First-principles data

Task: estimate the GGA-PBEsol result for β-Cr2N (space group P-31m).
Answer: density 6.99 g/cm³, energy above competing phases -25 meV/atom and states at Fermi level 1.00 per eV per atom
In experiments on it, the density is 6.51 g/cm³ (X-ray density).

Task: estimate the HSE06 hybrid DFT result for the (100) surface of VRu4Ge3 (space group I4/mmm) (10.6 Å film) (remark: doubtful: it includes the strain energy of another functional's geometry).
Answer: surface energy 1.78 J/m2

Task: estimate the PBEsol+DMFT at 600 K with a fixed double counting, paramagnetic result for orthorhombic Zr3Mn4Si4 (space group Immm).
Answer: paramagnet's gap by DMFT 0.0 eV, mass enhancement by DMFT 3.96, electronic heat capacity coefficient γ by DMFT, per formula unit 171.2 mJ/(mol K²), largest instantaneous local moment along one axis by DMFT 2.63 μB and paramagnet's largest lasting local moment along one axis by DMFT 1.90 μB

Task: estimate the r2SCAN+rVV10 result for BaCu2SnSe4 (space group Ama2) (remark: without LO-TO splitting).
Answer: top optical phonon 241 cm-1

Task: estimate the r2SCAN+rVV10 result for monoclinic KS3 (space group P2_1/c).
Answer: elastic constant (C46) -0.6 GPa

Task: estimate the r2SCAN meta-GGA result for NbRh3Al2 (space group P4/mmm).
Answer: mean Bader basin volume (Nb) 13.8 Å³, mean Bader basin volume (Rh) 20.2 Å³ and mean Bader basin volume (Al) 4.9 Å³

Q: What does r2SCAN+rVV10 shifted to the HSE06 gap give for monoclinic C8H17NO2 (space group P2_1)?
A: The refractive index at long wavelengths is 1.59, the electronic permittivity is 2.51, the refractive index at 589 nm is 1.60, the birefringence at long wavelengths is 0.041, the birefringence at 589 nm is 0.044 and the Abbe number is 70.

Task: estimate the r2SCAN meta-GGA result for Ag2BeSiO4 (space group Pca21).
Answer: volume 11.1 Å³/atom

Task: estimate the r2SCAN+U result for triclinic BaCo(CO3)2 (space group P-1).
Answer: mean Bader basin volume (Ba) 24.0 Å³, mean Bader basin volume (Co) 9.2 Å³, mean Bader basin volume (C) 3.4 Å³ and mean Bader basin volume (O) 14.1 Å³

Task: estimate the r2SCAN+rVV10 result for monoclinic AuNb2Te4 (space group C2/m).
Answer: plasma frequency 2.81 eV, rms Fermi velocity 3.62 ×10⁵ m/s, resistivity times mean free path 24.9 ×10⁻¹⁶ Ω m², lowest plasma frequency 2.41 eV, highest plasma frequency 3.09 eV and resistivity times mean free path along best axis 21.0 ×10⁻¹⁶ Ω m²

Task: estimate the r2SCAN meta-GGA result for orthorhombic CrCoGe (space group Pnma).
Answer: electrons per atom (filled shells, Ge 4p) 3.2 and band centre from the valence band top (filled shells, Ge 4p) -4.05 eV

Task: estimate the r2SCAN+D4 result for trigonal SbAs2TeSe2 (space group P-3m1).
Answer: density 5.91 g/cm³ and states at Fermi level 0.023 per eV per atom

Task: estimate the r2SCAN+rVV10 result for Magnus's green salt (Pt(NH3)2Cl2).
Answer: energy above hull 62 meV/atom, cohesive energy 3.51 eV/atom, density 3.93 g/cm³ and formation energy with spin-orbit coupling -0.563 eV/atom
When Pt(NH3)2Cl2 (P-1) is measured, the formation enthalpy is -467.4 kJ/mol (298 K, cis isomer). When Pt(NH3)2Cl2 (cis, P-1) is measured, the density is 3.738 g/cm³.

Task: estimate the HSE06 hybrid DFT result for szomolnokite (FeSO4·H2O) (space group C2/c).
Answer: elastic constant C33 65.2 GPa, elastic constant C44 24.5 GPa and elastic constant C66 31.5 GPa

Task: estimate the r2SCAN meta-GGA result for chalcopyrite AgGaS2 (-0.75% axial strain in the [001] direction).
Answer: mean transverse strain 0.292 %

Task: estimate the r2SCAN meta-GGA result for rhombohedral β-CuSCN.
Answer: volume 17.0 Å³/atom
In experiments on CuSCN (Pbca), the volume is 16.53 Å³/atom (diffraction).